DFT results

HSE06 gives the Si vacancy in alpha-Si3N4 (P31c) (6c site (0.08, 0.51, 0)) (remark: further charges may be stable) a zero-phonon line for hole capture in charge state -3 of 3.83 eV, a lattice relaxation energy for hole capture by the -3 charge state of 2.59 eV, a mean phonon energy E_ph for capture of a hole by the -3 charge state of 31 meV, a Huang–Rhys factor (lower bound) for hole capture in the -3 charge state of 83.4, a classical barrier for nonradiative hole capture in charge state -3 of 0.15 eV and a PL band maximum ħω_max for radiative capture of a VBM hole in charge state -3 of 1.24 eV.

HSE06 gives YScN2 (Fd-3m) a calculated band-gap energy of 0.92 eV.

r2SCAN+rVV10 gives TeO2 (C2/c) an elastic modulus c11 of 86.3 GPa, an elastic modulus c12 of 20.4 GPa, an elastic modulus c13 of 21.6 GPa, an elastic modulus c22 of 32.9 GPa, an elastic modulus c23 of 15.8 GPa and an elastic modulus c33 of 174 GPa.

vdW-DF3-opt2 predicts that intermetallic Mg4RhAu (Cmmm) has a ΔE_f of -0.39 eV atom⁻¹.

r2SCAN+rVV10 predicts that HfSiSe (I4/mmm) has a shear modulus μ of 49 GPa and a modulus of elasticity in tension of 115 GPa.

HSE06 predicts that LiTiO(AsO4) (Pnma) has a calculated band-gap energy of 5.20 eV.

HSE03+SOC predicts that potassium lutetium niobium oxide (KLu2NbO6) (R3) has a mean atomic volume of 14.1 Å^3/atom.

r2SCAN+rVV10 predicts that a-(In2O3)0.658(SnO2)0.291(Ga2O3)0.051 (remark: a learned potential made the glass) has a harmonic heat capacity at 100 K of 0.164 J/(g K), a harmonic heat capacity at 150 K of 0.238 J/(g K), a harmonic heat capacity at 200 K of 0.295 J/(g K), a harmonic heat capacity at 250 K of 0.337 J/(g K), a harmonic heat capacity at room temperature of 0.366 J/(g K) and a harmonic heat capacity at 400 K of 0.403 J/(g K).

r2SCAN+rVV10 gives the Pb(001)/HfC(001) interface a separation work of 0.930 J/m2, a min(W_sep, 2γ_metal) of 0.930 J/m2, a Young's contact angle of 5.52 deg and an interfacial separation of 2.76 Å.

r²SCAN predicts that intermetallic MgPt5Sn (P4/mmm) has an elastic modulus c11 of 253 GPa, an elastic modulus c12 of 159 GPa, an elastic modulus c13 of 145 GPa, an elastic modulus c33 of 252 GPa, an elastic modulus c44 of 80.3 GPa and an elastic modulus c66 of 110 GPa.

derived from HSE06, and from the study of self-trapping (r2SCAN, with the carrier's self-interaction removed), with any spin-orbit correction predicts that TlY3O6 (R-3) has a calculated self-trapped electron level above the VBM (any SOC correction included in the gap) of 1.86 eV.

In the lab, unstrained LuTaO4 (M'-type fergusonite, P2/a, P2/c) shows an electronic permittivity of 4.18 (ceramic, 300 K, infrared reflectivity fit). r²SCAN predicts that M'-LuTaO4 (-2.4% (100) biaxial strain) has a lowest q = 0 optical phonon frequency ν_opt (minus sign if imaginary) of 109.1 cm^-1, a one-third of the trace of the high-frequency dielectric tensor of 4.479 and an isotropically averaged refractive index n(λ → ∞) of 2.116.